| formula | space group | case | theory | result | expt. |
|---|---|---|---|---|---|
| Cr3Si-type Nb<sub>3</sub>Si | - | +0.5% axial strain in the [110] direction | HSE06 | calculated energy band gap 0.00 eV | unstrained Nb3Si (Pm-3n): band gap 0 eV (a metal, no gap) |
| MnRh<sub>3</sub>S<sub>4</sub> | P-43m, cubic | - | r2SCAN | nearest-neighbour Mn–S distance 2.20 Å; nearest-neighbour Rh–S distance 2.29 Å | - |
| Ir2Si on Si(111), with segregated S | - | - | r2SCAN | interfacial energy per unit area (γ<sub>int</sub>) -0.20 J m-2 | - |
| LaPtGe | Imm2, orthorhombic | - | r2SCAN | formation energy from the elements -1.18 eV atom⁻¹ | - |
| Y5Mg4Ru4 | I4/mmm | - | r2SCAN | volume per atom 21.6 Å^3/atom | - |
| Ru5CuSi4 | P4/mmm | - | r2SCAN | Im ε<sub>inter</sub> at ħω = 3 eV 14; Im ε<sub>inter</sub> at ħω = 5 eV 8.5 | - |
| Zr<sub>3</sub>N<sub>4</sub> | Fd-3m, cubic | evaluated at temperature T = 600 K | r2SCAN | force from third-order IFCs as % of that from second-order IFCs at classical thermal displacements 19; 4ph percentage of the scattering rate of heat-carrying modes 13; percentage contribution of tunneling to thermal conductivity 18 | - |
| (111) LaAuOSe surface | Cmme, orthorhombic | half a layer of Au termination above Se | r2SCAN | surface energy σ 0.66 J m-2 | - |
| (213) Be<sub>2</sub>SnGeP<sub>4</sub> surface | I-4, tetragonal | - | r2SCAN | surface energy σ 1.12 J m-2 | - |
| Sc2RuPtGa4 | Amm2 | - | r2SCAN | nearest-neighbour Ru–Ga distance 2.53 Å; nearest-neighbour Pt–Ga distance 2.56 Å; nearest-neighbour Sc–Ru distance 2.72 Å; nearest-neighbour Sc–Pt distance 2.79 Å | - |
| RuIr<sub>2</sub>Ga<sub>4</sub> | I4/mmm, tetragonal | - | r2SCAN | asymmetry parameter of the electric field gradient at Ru 0.00; principal component of the electric field gradient at the gallium site 9.43 ×10²¹ V/m²; asymmetry parameter of the electric field gradient at Ga 0.10 | - |
| BaCd | Pm-3m, cubic | - | r2SCAN | formation energy from the elements -0.35 eV atom⁻¹ | - |